Calculated properties

Q: What does DFT (r2SCAN) give for MgAuZnGa in R3m?
A: The worst-axis ρ0λ is 16.3 ×10⁻¹⁶ Ω m².

Task: estimate the DFT (r2SCAN) result for CsLaGe2O6 in C2/c.
Answer: volume 16.7 Å³/atom

Q: What does DFT (r2SCAN) give for Li3Ce2MnS6 in C2/m?
A: The average Li Bader charge is 0.91 e, the average Ce Bader charge is 1.93 e, the average Mn Bader charge is 1.29 e and the average S Bader charge is -1.31 e.

Q: What does hybrid DFT (HSE06) give for a (101)-oriented surface of cotunnite (PbCl2) (Cl termination above Pb, from the bulk band edges)?
A: The VBM depth below vacuum is 7.68 eV.

Task: estimate the r2SCAN with spin–orbit coupling result for Ba7Pd(BO3)6 in R-3 (remark: The holes are so heavy that they may hop rather than move in bands, which the calculation assumes).
Answer: undoped a-axis Seebeck coefficient at 900 K 1030 μV K⁻¹ and thermopower S (undoped, c direction, 900 K) 1063 μV K⁻¹

Task: estimate the PET-OMATPES (a learned potential that was trained on r2SCAN), at its own relaxed structure and not DFT's result for GdNi in Cmcm.
Answer: volume 20.3 Å³/atom
Experimentally, it has a volume of 20.62 Å³/atom (diffraction).

Task: estimate the DFT (r2SCAN) result for Sc3Ni2Zn in P4/mmm.
Answer: G-modulus 49.2 GPa, Young's modulus 127 GPa, Poisson's ratio 0.29, density 5.32 g/cm³, modulus of hydrostatic compression 102 GPa and elastic anisotropy index Aᵁ 0.03

Task: estimate the DFT (r2SCAN) result for MnPtAuZn in P4mm.
Answer: maximum sphere-projected spin moment 4.06 μB

Q: What does DFT (r2SCAN) give for YNbCo4B4 in P4/mmm?
A: The average Y Bader charge is 1.75 e, the average Nb Bader charge is 1.59 e, the average Co Bader charge is -0.22 e and the average B Bader charge is -0.62 e.

Task: estimate the DFT (r2SCAN) result for VGaAl2 in I-4m2.
Answer: number of electrons in occupied 3d states per V atom 4.2, occupied V 3d band centre relative to EF -1.63 eV, number of electrons in occupied 4s states per Ga atom 1.0, occupied Ga 4s band centre relative to EF -7.32 eV, number of electrons in occupied 4p states per Ga atom 2.4 and occupied Ga 4p band centre relative to EF -4.14 eV

Q: What does r2SCAN+U give for Cu3TiO4 in P2_1/c?
A: The E_hull is 65 meV/atom and the density is 5.51 g/cm³.

Q: What does DFT (r2SCAN) give for AuInGa2 in P2_1/m?
A: The volume is 19.9 Å³/atom.

Q: What does DFT (r2SCAN) give for Pd5Au in Cmmm?
A: The logarithmic volume derivative of the magnetic moment is 3.90 and the modulus of hydrostatic compression is 176 GPa.

Task: estimate the PBE0 result for Hf2TiSiC4 in P3m1 (under an applied pressure of 2 GPa).
Answer: computed band gap 2.29 eV

Q: What does HSE06 with spin-orbit coupling where it matters, at 300 K give for Lu3NbO7 in C222_1?
A: The electron density-of-states effective mass (HSE06) is 1.81 m0.

Q: What does DFT (r2SCAN) give for ScSnO2 in R-3m?
A: The electric field gradient Vzz at O is 2.90 ×10²¹ V/m², the electric field gradient asymmetry η at the oxygen nucleus is 0.00, the unsigned quadrupole coupling constant (QCC) of O is 1.79 MHz and the highest nuclear quadrupole resonance frequency of oxygen is 0.538 MHz.

Task: estimate the hybrid DFT (HSE06) result for ZrPbPtS6 in P3m1 (lattice fixed to that of ZrSnPtS6).
Answer: computed band gap 0.86 eV

Q: What does hybrid DFT (HSE06) give for BaCuSiTe3 in Pc?
A: The lattice thermal conductivity along the most conductive direction at 300 K from the Boltzmann transport equation with HSE06 is 0.31 W/mK and the κL/κL,bulk for a grain size of 50 nm (HSE06, 300 K) is 86.9 %.

Q: What does r2SCAN with spin–orbit coupling give for holes in Ba4Ta2O9 in P63/m (remark: The holes are so heavy that they may hop rather than move in bands, which the calculation assumes)?
A: The thermoelectric power at 600 K and a carrier density of 1e+18 cm⁻³ is 804 μV K⁻¹, the thermoelectric power at 600 K and a carrier density of 1e+19 cm⁻³ is 606 μV K⁻¹, the thermoelectric power at 600 K and a carrier density of 1e+20 cm⁻³ is 407 μV K⁻¹ and the thermoelectric power at 600 K and a carrier density of 1e+21 cm⁻³ is 208 μV K⁻¹.

Q: What does r2SCAN+rVV10 give for CeCdI6 in P-31m?
A: The E_hull is 62 meV/atom, the E_coh per atom is 2.84 eV/atom, the density is 5.09 g/cm³ and the ΔHf (incl. SOC) is -1.033 eV/atom.

Task: estimate the DFT (r2SCAN) result for GaHfZr2N4 in P2/m.
Answer: bulk modulus 247 GPa

Q: What does DFT (PBEsol) give for CrIr3 in P2/m (remark: not the ground state; doubtful: it relaxed to a cell whose proportions differ from the given one's by over 8%)?
A: The volume is 13.4 Å³/atom.

Task: estimate the PBE+D3 result for EuRu4Sb12 in Im-3.
Answer: net magnetization 0.38 Bohr magnetons per atom
Experiment gives EuRu4Sb12 (Im-3) a saturation moment per atom of 0.429 μB (filled skutterudite, single crystal, printed per Eu).

Q: What does DFT (r2SCAN) give for Y2PdAu8 in Immm?
A: The electric field gradient Vzz at Y is 4.98 ×10²¹ V/m², the electric field gradient asymmetry η at the yttrium nucleus is 0.83, the electric field gradient asymmetry η at the palladium nucleus is 0.98, the unsigned quadrupole coupling constant (QCC) of Pd is 34.7 MHz and the highest nuclear quadrupole resonance frequency of palladium is 9.21 MHz.